Computed values

Compound; Space group; Theory; Remark; Result; experimental value
Be2GeLa2Si; P-6m2, no. 187; DFT (r2SCAN); -; "largest atom-resolved magnetic moment 0.16 Bohr magnetons; spontaneous magnetization 0.11 T; absolute DOS spin polarization at EF 30 %"; -
SrVO3; P63/mmc; DFT (r2SCAN); -; "largest atom-resolved magnetic moment 0.79 Bohr magnetons; spontaneous magnetization 0.19 T; absolute DOS spin polarization at EF 98 %; energy of the lowest non-ferromagnetic order relative to the ferromagnetic state 29 meV per magnetic atom"; -
NiO3Sn; R3c, no. 161; r2SCAN+U; -; "largest atom-resolved magnetic moment 1.68 Bohr magnetons; spontaneous magnetization 0.00 T; energy of the lowest non-ferromagnetic order relative to the ferromagnetic state -17 meV per magnetic atom"; -
Fe3NiZr2; P1, no. 1; DFT (r2SCAN); the magnetic order is undecided; "largest atom-resolved magnetic moment 2.63 Bohr magnetons; spontaneous magnetization 0.73 T; absolute DOS spin polarization at EF 12 %; energy of the lowest non-ferromagnetic order relative to the ferromagnetic state 3 meV per magnetic atom"; -
Gd2Ni3Si; P63/mmc; r2SCAN+rVV10; the magnetic order is undecided; "largest atom-resolved magnetic moment 7.07 Bohr magnetons; spontaneous magnetization 0.00 T; absolute DOS spin polarization at EF 0.00 %; energy of the lowest non-ferromagnetic order relative to the ferromagnetic state -4 meV per magnetic atom"; -
Mn3O8V2; Cmce, no. 64; DFT (r2SCAN); -; "largest atom-resolved magnetic moment 4.04 Bohr magnetons; spontaneous magnetization 0.00 T; energy of the lowest non-ferromagnetic order relative to the ferromagnetic state -33 meV per magnetic atom"; ordered moment = 4 μB (for Mn, 3.04 K, neutron powder diffraction)
CrCuO4; Cmcm, no. 63; r2SCAN+U+rVV10; -; "largest atom-resolved magnetic moment 0.73 Bohr magnetons; spontaneous magnetization 0.00 T; energy of the lowest non-ferromagnetic order relative to the ferromagnetic state -2 meV per magnetic atom"; -
NaNi2O4; Pmmn, no. 59; r2SCAN+U; the magnetic order is undecided; "largest atom-resolved magnetic moment 0.94 Bohr magnetons; spontaneous magnetization 0.00 T; energy of the lowest non-ferromagnetic order relative to the ferromagnetic state 0.0 meV per magnetic atom"; -
Co12CuMnSn7Zr7; F-43m, no. 216; DFT (r2SCAN); the magnetic order is undecided; "largest atom-resolved magnetic moment 3.25 Bohr magnetons; spontaneous magnetization 0.00 T; absolute DOS spin polarization at EF 0.00 %; energy of the lowest non-ferromagnetic order relative to the ferromagnetic state -11 meV per magnetic atom"; -
Mn3Co3Ga2; Pmmm; DFT (r2SCAN); the magnetic order is undecided; "largest atom-resolved magnetic moment 3.58 Bohr magnetons; spontaneous magnetization 1.75 T; absolute DOS spin polarization at EF 22 %; energy of the lowest non-ferromagnetic order relative to the ferromagnetic state 2 meV per magnetic atom"; -
Cu2O3Zn; I-4m2, no. 119; r2SCAN+U; -; "largest atom-resolved magnetic moment 0.64 Bohr magnetons; spontaneous magnetization 0.00 T; energy of the lowest non-ferromagnetic order relative to the ferromagnetic state -21 meV per magnetic atom"; -
GdO4Zn3; P-3m1, no. 164; DFT (r2SCAN); the magnetic order is undecided; "largest atom-resolved magnetic moment 6.81 Bohr magnetons; spontaneous magnetization 0.00 T; absolute DOS spin polarization at EF 0.00 %; energy of the lowest non-ferromagnetic order relative to the ferromagnetic state -3 meV per magnetic atom"; -